{"formula": "ZnO", "sg": "P42/mnm, tetragonal", "xc": "evGW0@r2SCAN", "computed band gap E_g [eV]": 2.74, "expt.": "ZnO (phase not stated): band gap = 3.37 eV (intrinsic ZnO)"}
{"formula": "PdBi", "sg": "Cmc21", "xc": "r²SCAN", "computed band gap E_g [eV]": 0.00, "expt.": "band gap = 0 eV (orthorhombic, a metal, no gap)"}
{"formula": "YAl2", "sg": "P6/mmm, hexagonal", "case": "-1% biaxial strain in the (0001) plane", "xc": "HSE", "computed band gap E_g [eV]": 0.00, "expt.": "unstrained YAl2 (Fd-3m): band gap = 0 eV (a metal, no gap)"}
{"formula": "Cs2Ac2US6", "sg": "C2/m, monoclinic", "xc": "HSE", "computed band gap E_g [eV]": 2.78}
{"formula": "CaCu2Al", "sg": "R-3m", "case": "on the lattice of BaCu2Al", "xc": "optB88-vdW+U+SOC", "computed band gap E_g [eV]": 0.00}
{"formula": "Y2AuMg", "sg": "Fm-3m, cubic", "case": "+2% biaxial strain in the (111) plane, other dimensions held", "xc": "HSE", "computed band gap E_g [eV]": 0.00}
{"formula": "FeVO4", "sg": "C2/m, monoclinic", "xc": "HSE", "computed band gap E_g [eV]": 2.99, "expt.": "FeVO4 (P-1): optical gap = 2.1 eV"}
{"formula": "AuAsS", "sg": "Pca21, orthorhombic", "case": "+1.5% biaxial strain in the (001) plane", "xc": "HSE06+D3", "computed band gap E_g [eV]": 1.01}
{"formula": "RbBiBe2F8", "sg": "R32", "xc": "HSE", "computed band gap E_g [eV]": 7.05}
{"formula": "CaAu6Sn2", "sg": "P4/mmm", "xc": "HSE", "computed band gap E_g [eV]": 0.00}
{"formula": "Mo2RhNi", "sg": "P4/mmm, tetragonal", "xc": "r²SCAN", "computed band gap E_g [eV]": 0.00}
{"formula": "PtSe2O6F2", "sg": "P-3, trigonal", "case": "on the lattice of PtS2O6F2", "xc": "HSE", "computed band gap E_g [eV]": 0.00}
{"formula": "Sr2MgMoO6", "sg": "I4/m", "xc": "HSE", "computed band gap E_g [eV]": 3.54, "expt.": "band gap = 2.7 eV (powder, diffuse reflectance)"}
{"formula": "CsSeCN", "sg": "Pnma, orthorhombic", "xc": "HSE", "computed band gap E_g [eV]": 4.93}
{"formula": "Ag2CdSnSe4", "sg": "Pc, monoclinic", "xc": "r²SCAN", "computed band gap E_g [eV]": 0.45}
{"formula": "GaAl5As6", "sg": "Pmm2", "case": "at 0.5 GPa", "xc": "HSE", "computed band gap E_g [eV]": 2.08}
{"formula": "MgBi2O4", "sg": "C2/m, monoclinic", "case": "at 6 GPa", "xc": "GGA-PBEsol", "computed band gap E_g [eV]": 1.62}
{"formula": "AgGa(SO4)2", "sg": "C2/m", "xc": "HSE", "computed band gap E_g [eV]": 4.98}
{"formula": "C18H14O3", "sg": "P-1, triclinic", "xc": "r2SCAN+rVV10", "computed band gap E_g [eV]": 1.17}
{"formula": "CdAlNO", "sg": "Pmc21", "case": "on the lattice of ZnAlNO", "xc": "r2SCAN+D3(BJ)-ATM", "computed band gap E_g [eV]": 1.69}
{"formula": "CoNiSe3", "sg": "R-3, rhombohedral", "xc": "optB88-vdW", "computed band gap E_g [eV]": 0.00}
{"formula": "defect chalcopyrite HgGa2Se4", "sg": "I-4", "xc": "PBE+D3", "computed band gap E_g [eV]": 0.97, "expt.": "band gap = 1.95 eV (300 K, unpolarized, optical absorption)"}
{"formula": "Y3Pd2Sn7", "sg": "R-3m", "xc": "BLYP", "computed band gap E_g [eV]": 0.00}
{"formula": "RbC2N7O6", "sg": "P-1, triclinic", "xc": "HSE", "computed band gap E_g [eV]": 3.90}
{"formula": "Ru2AlB2", "sg": "Cmmm", "case": "on the lattice of Fe2AlB2", "xc": "r²SCAN", "computed band gap E_g [eV]": 0.00}
{"formula": "C13H12N2O2", "sg": "P-1, triclinic", "case": "at 1 GPa", "xc": "r2SCAN+D3(BJ)", "computed band gap E_g [eV]": 2.45}
{"formula": "MgZn5O6", "sg": "C222, orthorhombic", "xc": "RS-DDH+SOC", "computed band gap E_g [eV]": 3.49}
{"formula": "Ga5NPAs3", "sg": "Imm2, orthorhombic", "case": "(010) facet, 7.6 Å film", "xc": "HISS", "computed band gap E_g [eV]": 1.22}
{"formula": "LaC2IO6", "sg": "C2/c, monoclinic", "xc": "HSE", "computed band gap E_g [eV]": 4.35}
{"formula": "C16H12N4O22Rb2U", "sg": "P-1, triclinic", "xc": "HSE", "computed band gap E_g [eV]": 4.10}
{"formula": "ZrTiSe2S2", "sg": "P2/m, monoclinic", "xc": "HSEsol", "computed band gap E_g [eV]": 0.38}
{"formula": "Cd4BeSe5", "sg": "I-4, tetragonal", "xc": "HSE", "computed band gap E_g [eV]": 1.97}